At the GGA-PBEsol level, RuNiCuAl3 (space group Amm2) shows a lowest optical phonon at the zone centre (negative if imaginary) of 116.2 cm⁻¹.
According to r2SCAN+rVV10 with HSE06 band edges, substitutional N on the Te site (N_Te) in Cu2SiTe3 (space group #9) (Wyckoff position 4a at (0.38, 0.08, 0.13), chemical potentials most favourable to the defect) has a formation energy with Fermi level at valence band top (charge 0) of 3.12 eV and a formation energy with Fermi level at valence band top (charge -1) of 3.15 eV.
According to r²SCAN, CuSbSr (space group #194) has a density of 5.771 g/cm³, a mean distance to the nearest neighbour of 2.880 Å, a lattice constant a of 4.514 Å, a lattice constant c of 8.900 Å and a mean distance from the Sr site to its 12 nearest neighbours of 3.427 Å. In the lab, it shows a = 4.52, c = 8.81 Å (single crystal, single-crystal X-ray photographs).
According to r2SCAN+rVV10, P63mc CdSe(11-20) on Pnma MoO3(100) has a work of separation of 0.20 J/m², a shortest distance across of 2.70 Å and an interface dipole of -0.59 eV.
At the r²SCAN level, FeMn3Si4(10-11) surface (space group #146) (Fe-terminated, with Si beneath and, on the other side, MnSi-terminated, with MnSi and Mn beneath) shows a mean surface energy of 1.90 J/m² and a mean tensile surface stress averaged over directions of 1.6 N/m.
At the HSE06 with spin–orbit coupling level, BiInS4Zn (space group #74) shows a undoped Seebeck coefficient (900 K) of -398 μV/K.
According to MACE-MPA-0 (machine-learned potential), C4OTi5 (space group #166) has a lowest optical phonon at the zone centre (negative if imaginary) of 119.0 cm⁻¹.
At the r²SCAN level, Hf2NSn (space group #166) (remark: doubtful) shows a formation energy of -1.02 eV/atom.
At the r2SCAN+rVV10 with HSE06 band edges level, SrBi2Ta2O9(100)/orthorhombic CaSnO3(010) shows a valence offset (film less substrate) of 0.644 eV and a conduction offset (film less substrate) of 0.171 eV.
At the r²SCAN level, L12 Fe3Pt (space group Pm-3m) shows a volume of 13.1 Å³/atom. As measured, Fe3Pt (Pm-3m) has a volume of 12.97 Å³/atom (diffraction).
According to r2SCAN+rVV10, Pt3V (space group #194) (collinear AFM, moments changing sign from one (0001) plane to the next) has a volume of 14.6 Å³/atom. In the lab, Pt3V (Pm-3m) shows a volume of 14.49 Å³/atom (diffraction).
At the r2SCAN+rVV10 with HSE06 band edges level, WTeSe on Mo0.25W0.75Se2 (remark: this method failed a lab check: barrier for holes) shows a hole barrier from the lower sheet into the upper of 0.045 eV.
According to r²SCAN, B2CsH8Rb (space group #166) has a volume of 15.1 Å³/atom.
At the r²SCAN level, interstitial O in TiW3 (space group Fm-3m) (remark: sensitive to the k-mesh) shows a binding energy of one added O atom of 2.09 eV.
At the r2SCAN+U level, CoO4Re (space group #65) shows a mean spins with what they induce (Co) of 3 μB and a mean spins with what they induce (Re) of 1 μB.
At the HSE level, substitutional Fe on the Ge site (Fe_Ge) in BaGeS4Si (space group #11) (remark: further charges may be stable) shows a transition level above valence band (+1/0) of 0.55 eV, a transition level below conduction band (+1/0) of 2.85 eV, a transition level above valence band (0/-1) of 2.96 eV and a transition level below conduction band (0/-1) of 0.44 eV.
At the r2SCAN+rVV10 with HSE06 band edges level, the 2D heterostructure WS2/PdSe2 shows an electron barrier from the lower sheet into the upper of -0.0574 eV.
At the r²SCAN level, Mg2Rh3Sn (space group #164) shows a width of hyperbolic range of 0.00 eV and a mean interband ε2 from 800 to 2500 nm of 28.
According to r²SCAN, B2 MgY has a wavelength (dip in reflectance) of 510 nm and a reflectance (dip in reflectance) of 51 %.
At the HSE level, AgRhS2 (space group R3m) shows a computed least direct gap of 1.81 eV and a computed band gap with spin-orbit coupling of 1.59 eV.
At the r2SCAN+U level, miguelromeroite (Mn5(HAsO4)2(AsO4)2·4H2O) shows an electrons per atom (filled shells, Mn 3d) of 5.2, a band centre from the valence band top (filled shells, Mn 3d) of -2.18 eV, an electrons per atom (filled shells, H 1s) of 0.4, a band centre from the valence band top (filled shells, H 1s) of -8.39 eV, an electrons per atom (filled shells, As 4s) of 0.5 and a band centre from the valence band top (filled shells, As 4s) of -9.87 eV.
According to r2SCAN+rVV10, BiRhSr (space group #62) has a reflectance (450 nm) of 34 %, a reflectance (550 nm) of 32 %, a reflectance (633 nm) of 38 % and a reflectance (650 nm) of 40 %.
At the perturbation theory (r2SCAN+U) level, Na2Ni3O7 (space group P-1) (temperature: 600, bands: hse06, carriers: holes, doping: 19) shows an electronic permittivity, as AMSET was given it of 7.0.
According to r²SCAN, Ca3Ni8Cu (space group R3m) has a mean Bader charge (Ca) of 1.26 e, a mean Bader charge (Ni) of -0.46 e and a mean Bader charge (Cu) of -0.08 e.
According to r²SCAN, the 99Ru Mössbauer spectrum of Ru2SbZn (space group #225) has an isomer shift against Ru metal (Ru) of -0.73 mm/s and a quadrupole coupling (Ru) of 0.00 mm/s.
At the r²SCAN level, Ag2Cr3S8Ta (space group #6) shows a largest spin moment within a sphere of 2.65 μB.
According to r2SCAN+rVV10, AcAgCs2I6 (space group #164) has a formation energy of -1.49 eV/atom.
According to HSE, the Sc 2p3/2 core level of AgAlSc (space group #187) has a binding energy from the Fermi level of 398.02 eV.
According to HSE, WCr2 (space group Fd-3m) has a volume of 12.7 Å³/atom.
At the r2SCAN with the coupling to phonons level, C4TaTi4 (space group #87) shows a Sommerfeld coefficient γ in r2SCAN of 13.72 mJ/(mol K²).
At the r2SCAN+rVV10 level, AsCs2H (space group #63) shows a bulk modulus of 11 GPa.
According to r²SCAN, LaMnOSe2 (space group #12) (temperature: 300 K) has a median free path (heat carriers) of 16 nm, a median speed (heat carriers) of 2.2 km/s and a median lifetime (heat carriers) of 7.2 ps.